crystal	space group	case	method	remark	V/N [Å³/atom]	experimental value
MgZn3S4	P-4m2	-	PET-MAD-S 1.6 (machine-learned potential)	-	20.3	-
monoclinic PtAg2I5	#8	-	r²SCAN+rVV10	-	31.4	-
orthorhombic HgPt3O6	#65	-	PET-OMat-S+D3(BJ) (machine-learned potential)	-	12.1	-
tetragonal SnTaTi2	#131	-1% biaxial strain in the (001) plane	PBEsol	-	17.4	-
beta-GaS	#194	+1% uniaxial strain along [11-20]	SevenNet-0+D3(BJ) (machine-learned potential)	-	21.3	unstrained GaS (P63/mmc): volume 21.57 Å³/atom (diffraction)
monoclinic TlCaI3	#11	-	r²SCAN+rVV10	-	40.9	-
orthorhombic AlAgMg2	#47	-	r2SCAN	-	18.5	-
rhombohedral Al2Ge4O9	#146	-	HSE06	-	13.1	-
MnLi4Au	Cmmm	-	PBEsol	not the ground state	15.1	-
ZnSc2ZrN4	I-4	-	r2SCAN	-	14.1	-
triclinic In11Ni2Co5	#1	-	LDA	-	16.8	-
rhombohedral TiSiC2	#160	+2% biaxial strain in the (0001) plane	SCAN+rVV10	-	12.0	-
tetragonal K2RbH2F	#139	+0.75% biaxial strain in the (001) plane	LDA	-	20.1	-
orthorhombic Al4Au3La2Si2	#65	-	r2SCAN	-	20.3	-
stannite SnZnAg2S4	-	-	r²SCAN+D3(BJ)+SOC	-	22.5	-
fluorite-type SiO2	-	-	r2SCAN	-	7.7	SiO2 (P3221): volume 12.55 Å³/atom (diffraction)
monoclinic Na4Cd4P2BiSb	#6	-	BEEF-vdW	-	26.7	-
trigonal N3H12Pb3BiTe4F4	#156	-	optB86b-vdW	-	17.2	-
tetragonal Au2BaO2	#141	-	r2SCAN	-	19.1	-
tetragonal Sn7Cd2Mg10Sr2	#107	-	r2SCAN	-	27.1	-
tetragonal HgFr2Cl2F2	#139	-	r²SCAN+rVV10	-	28.0	-
orthorhombic Pd5Re	#65	-2.4% biaxial strain in the (001) plane	r²SCAN+SOC	-	14.5	-
Hg3Zn5S6Te2	P3m1	-1% uniaxial strain along [0001]	revPBE0	-	24.7	-
orthorhombic Ge2Si11C	#44	at 12 GPa	GFN1-xTB (tight binding)	-	18.5	-